First-principles data

Crystal & Space group & System & expt. & Functional & Remark & Result \\
\hline
MnNi2AgN & P4/mmm & - & - & r²SCAN & - & ΔH$_f$ -0.16 eV atom⁻¹ \\
Zr & P6$_3$/mmc & - & - & r²SCAN & - & product of resistivity and electron mean free path along the least favourable axis 13.0 ×10⁻¹⁶ Ω m² \\
double perovskite Ca$_2$CoTeO$_6$ & - & - & - & r2SCAN+U & - & hull distance 0.0 meV per atom; mass per unit volume 5.11 g cm⁻³; DFT+SOC formation energy -2.248 eV atom⁻¹ \\
CaAlSi & I4$_1$md & - & - & r²SCAN & - & DOS at the Fermi level 0.35 per eV per atom \\
Li$_2$CdSnTe$_3$Se & Cm & - & - & PET-MAD-S 1.6 (machine-learned potential) & - & atomic volume 31.0 A^3/atom \\
CuScW2O8 & P-1 & - & - & r²SCAN & - & F$_{vib}$ including zero-point energy at 50 K 69 meV per atom; F$_{vib}$ including zero-point energy at 100 K 66 meV per atom; F$_{vib}$ including zero-point energy at 200 K 55 meV per atom; F$_{vib}$ including zero-point energy at 298 K 37 meV per atom; F$_{vib}$ including zero-point energy at 600 K -56 meV per atom; F$_{vib}$ including zero-point energy at 1000 K -233 meV per atom \\
MgBe$_3$Te$_2$Se$_2$ & Pmn2$_1$ & - & - & derived from a search for surface states (r2SCAN+rVV10) & may differ on a face or cut of like energy & surface band gap as a percentage of the bulk gap at the semi-local level 96 % \\
URh3B & Pm-3m & - & - & GGA-PBEsol & - & spin-resolved plasma frequency (majority channel) 2.4 eV; majority-spin electronic density of states N_↑(E$_F$) 1.03 per eV per atom; λ (majority spin) 0.53; majority-spin transport electron-phonon coupling constant 0.54; minority-spin plasma energy 1.5 eV; minority-spin density of states at the Fermi level 0.034 per eV per atom \\
Sr$_2$Pd$_4$BiAs$_3$ & P$\bar{4}$m2 & - & - & r²SCAN & - & real dielectric function ε$_1$(633 nm) -7.3; imaginary part of the dielectric function at 633 nm 7.9 \\
Ca4GeTe5 & I4 & - & - & r²SCAN & doubtful & electron effective mass m* 0.43 mₑ \\
LuMoO$_4$ & P$\bar{1}$ & - & - & r²SCAN & - & ΔH$_f$ -2.83 eV atom⁻¹ \\
PbSbO$_2$I & P2$_1$/m & - & PbSbO2I (alloy, I4/mmm): band gap = 2.48 eV (UV/Vis diffuse reflectance) & GGA-PBEsol & - & calculated band gap 2.12 eV \\
CuSbSe$_2$ & R3m & - & - & r2SCAN+rVV10 & - & mean ε2 over 800–2500 nm (interband only, no Drude term) 7.9 \\
RbPdCr$_2$O$_8$ & P$\bar{3}$ & - & - & r²SCAN & - & V$_{zz}$(Rb) 2.10 ×10²¹ V/m²; electric field gradient asymmetry η at the rubidium nucleus 0.20; absolute value of the nuclear quadrupole coupling constant of rubidium 6.78 MHz; position of the highest-frequency peak in the rubidium NQR spectrum 3.41 MHz; V$_{zz}$(Cr) 0.94 ×10²¹ V/m²; electric field gradient asymmetry η at the chromium nucleus 0.26 \\
Y$_2$Sc & P$\bar{6}$2m & - & - & r²SCAN & - & ΔH$_f$ 0.04 eV atom⁻¹ \\
RbYPuCl$_6$ & P$\bar{3}$1c & - & - & r2SCAN+rVV10 & - & μ_0M_s 0.23 T \\
Y2Zr2O7 & P-1 & - & - & r²SCAN & - & compression modulus 153 GPa \\
Ti$_2$GaN MAX phase & - & - & - & r2SCAN+DMFT at 600 K with a fixed double counting, paramagnetic & - & DMFT bandgap E$_g$ in the PM phase 0.0 eV; DMFT mass renormalization 1.16; linear specific-heat coefficient γ (DMFT, per f.u.) 4.7 mJ/(mol K²); instantaneous local moment from dynamical mean-field theory 1.53 μ_B; long-time local moment from DMFT 0.07 μ_B \\
Rb2Ag2ZrS4 & C222 & - & - & r2SCAN+rVV10 & - & calculated band gap 2.37 eV \\
RhBi in contact with H-terminated diamond(111) & - & - & - & r2SCAN with HSE06 band edges & this method failed its lab check & n-type Schottky barrier height 4.81 eV; p-type Schottky barrier height 0.49 eV \\
HfC(100) [Fm$\bar{3}$m] on a CaO(100) [Fm$\bar{3}$m] substrate, fit 2 & - & - & - & r2SCAN+rVV10 & this method failed a lab check: work of separation & work per unit area to separate the interface into two free surfaces 0.645 J/m2 \\
SnBi & Imm2 & - & - & r2SCAN+rVV10 & - & lightness (L*) 94; CIELAB a* -1; colour coordinate b* 2; CIELAB chroma 2 \\
Cs$_2$SiP$_2$ & Ibam & - & - & HSE & - & calculated smallest direct gap 2.36 eV; calculated E$_{gap}$ with SO coupling 2.04 eV \\
PtZn$_4$ & Cm & (22$\bar{1}$)-oriented surface & - & r²SCAN & - & surface energy per unit area 1.20 J/m2 \\
Sc$_2$RuAl$_3$ & P6$_3$/mmc & (0001)-oriented surface, outermost layer Sc, subsurface Ru & - & r²SCAN & - & work function 3.81 eV \\
Ti$_2$VO$_4$ & Fdd2 & - & - & HSE & - & ΔH$_f$ -2.83 eV atom⁻¹ \\
rhombohedral DyOF & - & - & DyOF (phase not stated): density = 8.18 g/cm³ & r²SCAN & - & elastic shear modulus 73.0 GPa; Young's modulus of elasticity 189 GPa; Poisson's ratio ν 0.30; mass per unit volume 8.40 g cm⁻³; bulk modulus 154 GPa; universal anisotropy factor A$_U$ 0.51 \\
Pb$_5$ZnGa$_6$S$_{15}$ & Ama2 & - & - & r²SCAN & - & a-axis hole effective mass 1.3 mₑ; hole effective mass along c 3.3 mₑ; hole mass along the b-axis 6.7 mₑ \\
Ta2Co & I4/mcm & - & - & r²SCAN & - & lightness (L*) 81; CIELAB a* 1; colour coordinate b* 2; CIELAB chroma 2 \\
Cu11V6O26 & P-1 & at 600 K & - & r²SCAN & - & lattice thermal conductivity κ$_L$ of an individual 100 nm crystallite along the a axis 1.2 W/m-K; grain-interior phonon thermal conductivity parallel to b at 100 nm grain size 1.1 W/m-K; c-axis κ$_{ph}$ within one 100 nm crystallite 1.7 W/m-K \\
Ga$_2$AlNAs$_2$ & I$\bar{4}$m2 & pressurized to 5 GPa & - & SOGGA11 & - & minimum optical phonon frequency ω$_{min}$ at the Γ point (imaginary modes negative) 45.80 cm^-1 \\
CuGaSiSe$_4$ & I$\bar{4}$ & at a temperature of 300 K & - & r²SCAN & - & lattice contribution to the thermal conductivity 7.2 W/m-K; lattice contribution to thermal conductivity in the isotopically pure limit 7.3 W/m-K; lattice thermal conductivity including grain-boundary scattering (100 nm grains) 3.3 W/m-K; thermal diffusivity due to phonons 4.4 mm²/s; constant-volume heat capacity 1.64 MJ/(m³ K); heat-capacity-weighted anharmonic linewidth (% of frequency) 1.4 \\